{"compound": "Li2RhB", "space_group": "P6_3/mmc", "method": "r²SCAN", "crystal density [g/cm^3]": 3.82, "energy above the lowest-energy combination of other phases [meV/atom]": 162, "cohesive energy [eV atom⁻¹]": 3.92, "N(EF) [per eV per atom]": 0.30}
{"compound": "TaW4Ge2Si", "space_group": "I4/mcm", "method": "r²SCAN", "crystal density [g/cm^3]": 15.00, "cohesive energy [eV atom⁻¹]": 6.54, "N(EF) [per eV per atom]": 0.55}
{"compound": "Ruddlesden–Popper Sr3Ti2O7", "method": "HSE", "calculated VBM–CBM gap [eV]": 3.44, "measured": "band gap 3.2 eV (layered perovskite)"}
{"compound": "ZnTe", "system": "under an applied pressure of 1 GPa", "method": "bond-order (force field)", "cell volume per atom [Å³ per atom]": 26.9, "measured": "ZnTe (F-43m) at ambient pressure: volume 28.22 Å³/atom (diffraction)"}
{"compound": "InAl2P2As", "space_group": "I-4m2", "system": "-1.5% (001) biaxial strain", "method": "PET-OMAD-S (machine-learned potential)", "cell volume per atom [Å³ per atom]": 22.5}
{"compound": "Ag2AlInTe4", "space_group": "I-4", "system": "superlattice, 1/1 stacking", "method": "r²SCAN", "direction-averaged hole mass mh (harmonic mean) [m_e]": 0.259}
{"compound": "CrO2", "space_group": "Pnma", "method": "r²SCAN", "magnetic moment per atom [μ_B/atom]": 0.67, "measured": "CrO2 (P42/mnm): saturation moment per atom 0.69 μB (low-temperature saturation value)"}
{"compound": "0.65-micrometre layer of GeSi containing 1 × 10¹⁵ dopant atoms per cubic centimetre", "method": "VASP (mBJ)", "remark": "an upper limit", "decimal logarithm of the current density due to tunnelling at breakdown [A/cm²]": -20}
{"compound": "K2CdCl4", "space_group": "I4/mmm", "method": "rSCAN", "electron band mass [m_e]": 0.51}
{"compound": "TaNbV2O10", "space_group": "P4", "system": "N substituting for O (site 4 of 4), 1 in 20", "method": "GGA-PBEsol", "remark": "doubtful", "total magnetization of the cell [μB]": 0.998, "largest atomic spin magnetic moment [μB]": 0.473}
{"compound": "α-Ti", "space_group": "P6_3/mmc", "system": "under an applied pressure of 10 GPa", "method": "DFT-LDA", "lowest Γ-point phonon frequency excluding acoustic modes (imaginary reported as negative) [1/cm]": 94.31}
{"compound": "YMnFe4S4", "space_group": "P2/m", "system": "double counting: fixed, kelvin: 600", "method": "PBEsol+DMFT at 600 K with a fixed double counting", "smaller of the magnetic-ion shares of the valence and conduction band edge states in DMFT, taken as 0 when no gap exists or a wide band sets it [%]": 0.0}
{"compound": "Ga2AlP2Sb", "space_group": "I-4m2", "method": "DFT-LDA", "cell volume per atom [Å³ per atom]": 22.4}
{"compound": "chalcopyrite CuAlS2", "method": "r2SCAN, of the electrons alone", "index of refraction": 2.449, "n_max − n_min": 0.021, "measured": "refractive index 2.4 (chalcopyrite)"}
{"compound": "UMn3B2", "space_group": "P6/mmm", "method": "r²SCAN", "ΔEf [eV atom⁻¹]": -0.30}
{"compound": "NaInO2", "space_group": "R-3m", "system": "+3.6% (0001) biaxial strain", "method": "GGA-PBEsol", "cell volume per atom [Å³ per atom]": 13.0}
{"compound": "WO2Cl2·H2O", "space_group": "Pmn2_1", "method": "r²SCAN", "crystal density [g/cm^3]": 4.06, "energy above the lowest-energy combination of other phases [meV/atom]": 13, "cohesive energy [eV atom⁻¹]": 4.47}
{"compound": "KVF6", "space_group": "R-3m", "method": "GGA-PBE", "crystal density [g/cm^3]": 2.68, "energy above the lowest-energy combination of other phases [meV/atom]": 6, "cohesive energy [eV atom⁻¹]": 4.52}
{"compound": "sodium-doped CuGaO2 with a dopant concentration of 10^18 cm⁻³, annealed at 400 °C after growth at 1100 °C, an anion share of 1, a copper share of 0 and a hydrogen partial pressure of 10^−2 bar", "method": "Our DFT code (r2SCAN)", "remark": "hydrogen from H2 or its compound with the anion, whichever gives it the lower chemical potential", "log10 of the p-type carrier density in 1/cm³": 20.16, "base-10 logarithm of the equilibrium solubility in cm⁻³": 20.49, "chemical-potential supersaturation [eV]": -0.694}
{"compound": "Li3Mn2FeO6", "space_group": "C2/m", "method": "PBE+U", "magnetic moment per atom [μ_B/atom]": 0.00}
{"compound": "RbI2", "space_group": "P4/mmm", "system": "hydrogen interstitial", "method": "the study of a defect (r2SCAN+rVV10, against HSE06's band edges)", "defect formation energy for a midgap Fermi level, minimized over the allowed atomic chemical potentials [eV]": 1.66}
{"compound": "3C-SiC", "space_group": "F-43m", "system": "+2% biaxial strain in the (110) plane", "method": "revPBE+D3", "calculated lowest direct bandgap [eV]": 4.282, "measured": "unstrained SiC (3C, F-43m): smallest direct gap 6.0 eV (298 K)"}
{"compound": "InGaSe2", "space_group": "P3m1", "system": "sheet, 3 layers", "method": "PBE+D3(BJ)", "energy of cleavage [J/m2]": 0.31}
{"compound": "NiSi2", "space_group": "Fm-3m", "method": "GGA-PBEsol", "lowest Γ-point phonon frequency excluding acoustic modes (imaginary reported as negative) [1/cm]": 310.0, "dimensionless electron–phonon coupling λel-ph": 0.271, "average distance an electron travels between collisions at 300 K [nm]": 13.35}
{"compound": "NaCaAs", "space_group": "P4/nmm", "method": "PET-OMAD-S+D3(BJ) (machine-learned potential)", "lowest Γ-point phonon frequency excluding acoustic modes (imaginary reported as negative) [1/cm]": -42.35}
{"compound": "ZnTa2O6", "space_group": "P42/mnm", "method": "r²SCAN", "crystal density [g/cm^3]": 8.42, "energy above the lowest-energy combination of other phases [meV/atom]": 7, "cohesive energy [eV atom⁻¹]": 6.61}
{"compound": "rock-salt TaC", "space_group": "Fm-3m", "system": "-0.5% biaxial strain in the (001) plane", "method": "GGA-PBEsol", "electronic DOS in a window of about ±0.2 eV centered on the Fermi energy [states/eV per atom]": 0.310, "avg. Fermi velocity vF [10⁵ m/s]": 9.656, "direction-averaged Drude plasma frequency [eV]": 8.375, "Drude plasma frequency for light polarized in the basal plane [eV]": 8.401, "intraband plasma frequency ωp (E ∥ c) [eV]": 8.323, "bulk resistivity × MFP, directional mean [10⁻¹⁶ Ω m²]": 6.846, "measured": "unstrained TaC (Fm-3m): plasma energy 7.9 eV (fit to optical phase data)"}
{"compound": "TiTaCN", "space_group": "P3m1", "method": "WC", "remark": "doubtful: it includes the strain energy of another functional's geometry", "ΔEf [eV atom⁻¹]": -1.28}
{"compound": "cubic CsPbBr3", "space_group": "Pm-3m", "method": "TASK", "direction-averaged hole mass mh (harmonic mean) [m_e]": 0.210, "measured": "CsPbBr3 (Pnma): hole mass 0.24 m_e (single crystal, angle-resolved photoelectron spectroscopy)"}
{"compound": "Co2Cu", "space_group": "P-3m1", "method": "r²SCAN", "calculated VBM–CBM gap [eV]": 0.00}
{"compound": "GaAlSb2", "space_group": "P-4m2", "method": "PET-OMAD-S (machine-learned potential)", "remark": "without LO-TO splitting", "ω_max(Γ) [1/cm]": 334}
{"compound": "TiTa4", "space_group": "I4/m", "method": "r²SCAN", "shear modulus [GPa]": 52, "E [GPa]": 141}